crystal & space group & case & expt. & theory & remark & result \\
\hline
Rh4IrIn5 & P4/mmm & - & - & r²SCAN & - & average Rh Bader charge -0.69 e; average Ir Bader charge -0.93 e; average In Bader charge 0.74 e \\
elpasolite cesium silver bismuth chloride & - & - & volume 31.43 Å³/atom (293 K, diffraction) & r²SCAN0 & - & V/N 31.5 A^3/atom \\
Fe$_{2}$BaO$_{3}$ & #141 & - & - & r²SCAN & - & V/N 15.3 A^3/atom \\
melt-quenched amorphous Si$_{55}$N$_{14}$H$_{31}$ (1.885 g/cm3) & - & - & - & r²SCAN with HSE06's shift & a learned potential made the glass; this method failed a lab check: refractive index & real part of the refractive index at 633 nm 2.953 \\
Mg2CdZnS4 & P-4m2 & - & - & GGA-PBEsol & - & lowest Γ-point phonon frequency excluding acoustic modes (imaginary reported as negative) 52.39 1/cm; relative permittivity ε$_{r}$ (electronic contribution, averaged over directions) 5.065; static refractive index n(0) averaged over directions 2.251; birefringence (n$_{e}$ − n$_{o}$) -0.022 \\
La3O3Se & R-3 & - & - & r²SCAN & - & convex hull distance ΔE$_{hull}$ 24 meV/atom; cohesive energy 6.54 eV/atom; mass per unit volume 5.88 g cm⁻³ \\
3R-copper aluminum oxide & - & temperature: 300 & - & Boltzmann equation in r²SCAN & - & average phonon linewidth-to-frequency ratio at 300 K from the Boltzmann transport equation with r2SCAN 1.76 %; ratio of coherence conductivity κ$_{c}$ to total lattice thermal conductivity κ$_{L}$ at 300 K (BTE with the r2SCAN functional) 0.25 % \\
C1 Dy3 Sn1 & Pm$\bar{3}$m & (310) slab & - & r²SCAN & - & surface formation energy 1.36 J/m^2 \\
AuGdBaSe$_{3}$ & #63 & - & - & r²SCAN+rVV10 & - & formation energy per atom -1.74 eV/atom \\
Sr$_{3}$As$_{4}$(010) covered by Ge(110) & - & - & - & r²SCAN+rVV10 & - & work of separation 0.955 J/m^2; shortest nearest-neighbour distance across the interface 2.46 Å; dipole-induced potential shift at the interface 1.42 eV \\
Y$_{0.733}$Sr$_{0.267}$Ge & #63 & randomly substituted solid solution & - & r²SCAN & - & ΔH$_{mix}$ 60.4 meV/atom; mixing enthalpy interaction parameter 0.617 eV per shared site; mass per unit volume 5.55 g cm⁻³; relative volume of mixing ΔV$_{mix}$/V$_{Vegard}$ -0.7 % \\
YAlO3 & Cmcm & - & - & r²SCAN & - & Frohlich constant for electrons 2.40; polaron binding energy E$_{pol}$ (electron) 154 meV; conduction-band polaron mass 0.71 m_e; hole polaron coupling constant (Froehlich alpha) 4.16; hole-polaron binding energy E$_{b}$ 275 meV; polaronic hole mass 3.7 m_e \\
Ge$_{2}$SiAs$_{3}$ & #12 & - & - & r²SCAN and r²SCAN+rVV10 & - & highest polar LO phonon frequency 429 1/cm \\
In$_{3}$Rh$_{4}$Sc & #47 & - & - & WC & doubtful: it includes the strain energy of another functional's geometry & formation energy per atom -0.61 eV/atom \\
C$_{14}$H$_{9}$CuNO$_{5}$ & #4 & - & - & HSE & - & theoretical direct gap E$_{g}$^dir 3.86 eV \\
CsNaRe2O8 & P-3m1 & - & - & r²SCAN + spin-orbit coupling & - & E$_{g}$ (r2SCAN+SOC) 4.92 eV \\
In$_{2}$AuLa & #139 & - & - & r²SCAN & metallic, and in good metals electrons carry most of the heat & Pugh's ratio B/G 2.80; v$_{l}$ 3.17 km/s; transverse acoustic velocity 1.56 km/s; average sound speed v$_{avg}$ 1.75 km/s; Debye temperature θ$_{D}$ 177 K; minimum lattice thermal conductivity 0.40 W/(m K) \\
interstitial F at the NiSi(212)/Si(001) interface & - & 0.56×10¹⁴ cm⁻² & - & r²SCAN & another sort of site lies lower; the contact is strongly strained; an idealized interface; this method failed its lab check & E(impurity at interface) − E(impurity in bulk Si) -1.34 eV; E$_{seg}$ (relative to bulk NiSi) -2.90 eV \\
ZnAu$_{7}$Ba$_{2}$ & #115 & - & - & r²SCAN & - & interband contribution to ε$_{2}$ at 3 eV 7.5; interband contribution to ε$_{2}$ at 5 eV 5.0 \\
KScSe$_{2}$O$_{8}$ & #12 & - & - & r²SCAN shifted to the HSE06 gap & - & refractive index n along [010] at λ = 589 nm 1.66; refractive index along the a axis at 589 nm 1.67; index of refraction for c-polarized light (589 nm) 1.69 \\
magnesium nitride (Mg$_{3}$N$_{2}$) & #194 & 600 K & - & r²SCAN & - & median mean free path (MFP) of heat-conducting phonons 5.4 nm; median velocity of the phonons responsible for heat conduction 4.9 km/s; median relaxation time of heat-carrying phonons 1.0 ps \\
RhPmTeO$_{6}$ & #163 & - & - & r²SCAN shifted to the HSE06 gap & - & n$_{o}$(589 nm) 2.16; index of refraction for c-polarized light (589 nm) 2.01 \\
SrS(100) covered by Sr(10-10) & - & - & - & r²SCAN+rVV10 & this method failed a lab check: work of separation & work of separation 0.514 J/m^2 \\
Ta5As4 on Si(111) & - & - & - & r²SCAN & - & interfacial energy per unit area (γ$_{int}$) 1.31 J/m^2 \\